| formula | symmetry | case | functional | remark | result | observed |
|---|---|---|---|---|---|---|
| GaP(001)–Er3Si5 interface | - | - | DFT-r2SCAN | - | interface energy per unit area -0.0406 J m-2 | - |
| orthorhombic CaCuRu | Imma | - | DFT-r2SCAN | - | modulus of rigidity 46.7 GPa; elastic modulus 123 GPa; lateral contraction ratio ν 0.31; theoretical density 6.62 g/cc; incompressibility K 107 GPa; universal anisotropy 0.73 | - |
| InSe on SnS | - | - | r2SCAN+rVV10 | - | binding energy E_b 15.19 meV/Å²; interlayer distance 3.404 Å; interface dipole (ID) 0.031 eV | - |
| Ni3Fe2(HPO3)4(SeO3)2·2H2O | P-1 | - | r2SCAN+U | - | largest atom-resolved magnetic moment 3.94 μ_B; magnetization 0.00 T; FM stabilisation energy against the most favourable competing order -8 meV per magnetic atom | - |
| CeVO4 | I41/amd | - | r2SCAN+U | - | modulus of rigidity 37.3 GPa; elastic modulus 101 GPa; lateral contraction ratio ν 0.35; theoretical density 4.76 g/cc; incompressibility K 110 GPa; universal anisotropy 5.8 | density 4.76 g/cm³ (kusuite, tetragonal), bulk modulus 125 GPa (zircon, powder, 300 K, high-pressure synchrotron XRD) |
| hexagonal CrHf6Sn2 | P-62m | - | DFT-r2SCAN | - | electronic density of states N(E_F) with SO coupling 0.65 per eV per atom | - |
| tetragonal Hf2Pt2Y | I4/mmm | - | DFT-r2SCAN | - | Y-site V_zz 2.90 ×10²¹ V/m²; η of the EFG at Y 0.00; η of the EFG at Hf 0.00 | - |
| RbCu2VS4 | Ama2 | - | DFT-r2SCAN | - | heat of formation -1.0 eV/atom | - |
| Fe2HfF8 | I-42m | (110) surface, 7.0 Å film | HISS | - | surface electron affinity 3.0 eV | - |
| MgCdSi2As4 | I-4 | holes | HSE06 with spin–orbit coupling | - | Seebeck coefficient at 300 K and a carrier concentration of 1e+18 cm⁻³ 396 uV/K; Seebeck coefficient at 300 K and a carrier concentration of 1e+19 cm⁻³ 223 uV/K; Seebeck coefficient at 300 K and a carrier concentration of 1e+20 cm⁻³ 126 uV/K; Seebeck coefficient at 300 K and a carrier concentration of 1e+21 cm⁻³ 66 uV/K | - |
| Cu2Ga2TeSe3 | C2 | - | DFT-HSE06 | - | calculated band-gap energy 1.3 eV | - |
| orthorhombic Bi3CuS6Sr | Pmc21 | - | DFT-r2SCAN | - | CBM effective mass 0.44 m_e | - |
| monoclinic ordered Mg0.25Zn0.75S | Pm | - | DFT-r2SCAN | - | heat of formation -1.2 eV/atom | - |
| monoclinic Li2PbSSe3Si | Cm | - | DFT-r2SCAN | - | average Bader volume per Li atom 4.0 Å3; average Bader volume per Pb atom 26.5 Å3; average Bader volume per Si atom 7.3 Å3; average Bader volume per Se atom 36.4 Å3; average Bader volume per S atom 32.5 Å3 | - |
| monoclinic Au4Bi2Ge(010) slab | P21/m | film 9.2 angstroms in thickness | DFT-r2SCAN | doubtful: it includes the strain energy of another functional's geometry | surface energy per unit area 0.6 J m-2 | - |
| MnCu5As | P4/mmm | - | PBEsol+DMFT | - | max. long-lived d moment (PM state) 3.633 μ_B; largest instantaneous d-shell magnetic moment 3.739 μ_B | - |
| hexagonal BBiTi3 | P63/mmc | - | DFT-r2SCAN | - | lightness (L*) 71; CIELAB a* 8; b* value -3; CIELAB chroma 8 | - |
| α-Bi2Rh | - | p-type carriers | r2SCAN with spin–orbit coupling | The undoped crystal's own electrons and holes change the coefficient by 10 μV/K or more up to 10²⁰ per cm³ at 300 K, up to 10²¹ at 600 K and up to 10²¹ at 900 K, and the second set's often at heavier doping and lower temperature too. Those values, of which some even have their sign reversed, hang on the overlap, and on giving electrons and holes the same relaxation time. HSE06 gives these bands no gap | Seebeck coefficient at 300 K and a carrier concentration of 1e+18 cm⁻³ 18 uV/K; Seebeck coefficient at 300 K and a carrier concentration of 1e+19 cm⁻³ 22 uV/K; Seebeck coefficient at 300 K and a carrier concentration of 1e+20 cm⁻³ 47 uV/K; Seebeck coefficient at 300 K and a carrier concentration of 1e+21 cm⁻³ 56 uV/K | - |
| orthorhombic Ce2Cl3N | Ibam | - | r2SCAN+U | - | modulus of rigidity 11.5 GPa; elastic modulus 31.9 GPa; lateral contraction ratio ν 0.39; theoretical density 4.60 g/cc; incompressibility K 47.8 GPa; universal anisotropy 23 | - |
| h-BN | P63/mmc | aluminum dopant on a boron site neighboring nitrogen on the boron site (Al_B–N_B) | DFT-HSE06 | some electrons of Al_B–N_B(-2) may be the host's own; the host may rearrange around Al_B–N_B(-2) | metastable (1-/2-) charge transition level above the VBM 4.62 eV; metastable (1-/2-) charge transition level below the CBM 0.93 eV | - |
| tetragonal Al2S4Sr | I422 | - | DFT-r2SCAN | - | heat of formation -1.7 eV/atom | - |
| Y3Mn2Sb3O14 | R-3m | - | DFT-HSE06 | - | max abs(m) in Mn atomic spheres 4.26 μ_B | - |
| rhombohedral ordered Hg0.75Mg0.25S0.25Te0.75 | R3m | - | DFT (LDA) | - | calculated band-gap energy 0.0 eV | - |
| orthorhombic CoO3Y | - | hydrogen interstitial (H_i) | DFT-HSE06 | - | (1+/0) charge transition level above the VBM 2.41 eV; (1+/0) charge transition level below the CBM 0.76 eV | - |